Calculated properties

K2Li3InO4 (potassium lithium indium oxide) (space group P21/c, #14) was studied in Boltzmann equation in r2SCAN, where its mean lattice thermal conductivity at 300 K by the Boltzmann equation in r2SCAN equals 1.61 W/(m K), its ratio of the best direction's lattice thermal conductivity to the worst's at 300 K by the Boltzmann equation in r2SCAN equals 1.83, its lattice thermal conductivity in its worst direction at 300 K by the Boltzmann equation in r2SCAN equals 1.16 W/(m K) and its mean width of the phonons, as a share of their frequency, in r2SCAN at 300 K equals 5.1 %.

zinc-blende ZnS (space group F-43m) (+1% uniaxial strain along [110]) was studied in PBEsol, where its bulk modulus equals 78 GPa. In the lab, unstrained ZnS (zincblende, F-43m) shows a bulk modulus of 77.6 GPa.

Within r2SCAN, nickel triphosphide (space group Im-3, #204) is found to have a formation energy of -0.33 eV/atom. Measurements on it find a formation enthalpy of -37.7 kcal/mol (298 K).

Within r2SCAN, lithium tetraselenophosphate (space group I-42m, #121) is found to have an electronic permittivity by r2SCAN of 4.65.

Within r2SCAN, CaCdUF8 (calcium cadmium uranium fluoride) (space group I-4m2, #119) (remark: the magnetic order is undecided) is found to have a largest atomic moment of 1.71 μB, a magnetisation of 0.14 T and a lead of parallel spins over the best other order of 0.0 meV per magnetic atom.

ZrVWC2 (zirconium vanadium tungsten carbide) (space group R3m, #160) was studied in r2SCAN, where its lowest optical phonon at the zone centre (negative if imaginary) equals 116.2 cm⁻¹.

Within PBE, perovskite erbium chromite (remark: 4f levels left out) is found to have a theoretical band gap of 1.51 eV. In experiments on it, the band gap is 3.28 eV (powder, UV-Vis diffuse reflectance).

MnTiO4 (manganese titanium oxide) (space group I41/a, #88) was studied in r2SCAN+U (remark: the magnetic order is undecided), where its largest atomic moment equals 2.58 μB, its magnetisation equals 0.00 T and its lead of parallel spins over the best other order equals -2 meV per magnetic atom.

YAgGe (space group P-62m) was studied in PBE, where its volume equals 20.9 Å³/atom.

V4MoO13 (vanadium molybdenum oxide) (space group Pmm2, #25) was studied in r2SCAN, where its formation energy equals -2.37 eV/atom.

Within PBE0, Ga2AlN3 (gallium aluminum nitride) (space group P3m1, #156) is found to have a theoretical widest gap near the Fermi level of 4.189 eV and a theoretical gap between filled and empty levels of 4.189 eV. In the lab, Ga2AlN3 (alloy, P63mc) shows a band gap of 4.09 eV (film, photoluminescence peak).

Within PBEsol, TaHf2C3 (tantalum hafnium carbide) (space group P-3m1, #164) is found to have a phonon-limited resistivity at 300 K of 17.7 μΩ cm.

ordered Ge0.25Si0.75O2 (space group C2, #5) was studied in r2SCAN, of the electrons alone, at long wavelengths, where its refractive index equals 1.527 and its birefringence equals 0.007.

TaNbO4Cl2 (space group P21/m) was studied in r2SCAN+rVV10, where its density-of-states mass of the electrons equals 1.33 mₑ, its electron mass in the lightest direction equals 0.29 mₑ, its electrons' distance to the next band at their edge equals 0.25 eV, its density-of-states mass of the holes equals 3.82 mₑ, its hole mass in the lightest direction equals 1.08 mₑ and its hole mass in the heaviest direction equals 8.84 mₑ.

Nb4C3 (niobium carbide) (space group R-3m, #166) was studied in r2SCAN+rVV10, from the Fermi surface, where its mean plasma frequency equals 3.49 eV.

RbMn2P2H (space group Cmcm, #63) was studied in r2SCAN, where its spin polarisation of a current along its best direction equals 0.0 %, its largest altermagnetic splitting equals 0.00 eV, its mean altermagnetic splitting equals 0.000 eV and its lead of the best altermagnetic order over the best other equals -167.8 meV per magnetic atom.

Ti2RuC (space group P63/mmc) was studied in r2SCAN, where its volume equals 12.6 Å³/atom.

Within PBE, a 2D form of AgInI2 (silver indium iodide) (-0.8% uniaxial strain along a shortest lattice vector) is found to have an energy relative to the unstrained cell of 0.183 meV/atom and a uniaxial stress, positive in tension of -0.095 N/m.

PbSnF2I2 (space group P4mm, #99) was studied in rev-vdW-DF2, where its volume equals 26.1 Å³/atom.

GdCoO3 (gadolinium cobalt oxide) (space group R-3c, #167) was studied in a learned potential, quasi-harmonic to first order, on a structure that the potential relaxed and DFT didn't, where its mean linear thermal expansion at 300 K by a learned potential equals 10.1 10⁻⁶/K, its mean Grüneisen parameter at 300 K by a learned potential equals 2.10, its thermal pressure coefficient at 300 K by a learned potential equals 6.46 MPa/K, its thermal expansion along a at 300 K by a learned potential equals 0.0 10⁻⁶/K, its thermal expansion along b at 300 K by a learned potential equals 0.0 10⁻⁶/K and its thermal expansion along c at 300 K by a learned potential equals 30.4 10⁻⁶/K.

NaSnP (sodium tin phosphide) (space group P63mc, #186) was studied in r2SCAN, where its density equals 3.74 g/cm³ and its cohesive energy equals 2.97 eV/atom.

Within r2SCAN, the Nb-Re-Ru compound Nb3ReRu2 (space group P-3m1, #164) is found to have a net magnetic moment of 0.00 μB/atom.

Within PBEsol, ScNb2B6 (scandium niobium boride) (space group P6/mmm, #191) is found to have a volume of 9.3 Å³/atom.

Within AM05, MgZnAl4O8 (magnesium zinc aluminum oxide) (space group F-43m, #216) (remark: doubtful: it includes the strain energy of another functional's geometry) is found to have a formation energy of -2.81 eV/atom.

B2 RuAl (space group Pm-3m) was studied in RPBE, where its volume equals 13.8 Å³/atom. Measurements on it find a volume of 13.39 Å³/atom (diffraction).

Within HSEsol, Si2P2S (space group Cmc21) is found to have a net magnetic moment of 0.00 μB/atom.

Within r2SCAN, the Pr-Mg-Pt compound PrMg5Pt3 (space group Amm2, #38) is found to have a density of 7.87 g/cm³, an energy above competing phases of 33 meV/atom and a states at Fermi level of 0.44 per eV per atom.

Within PBEsol, cesium hexafluorogermanate (space group Fm-3m, #225) (on the lattice of Cs2SiF6) is found to have a theoretical smallest direct gap of 6.368 eV.

Li2BiSbS4 (space group C2) was studied in HSE06, where its net magnetic moment equals 0.00 μB/atom.

CsGeIO6 (space group P312, #149) was studied in r2SCAN+rVV10, where its bulk modulus equals 65 GPa.

Within r2SCAN, Ge9N8Se2S4 (space group Pma2, #28) is found to have a net magnetic moment of 0.00 μB/atom.

Within revPBE, fcc calcium is found to have a volume of 43.8 Å³/atom. Experimentally, Ca (Fm-3m) has a volume of 43.63 Å³/atom (299 K, diffraction).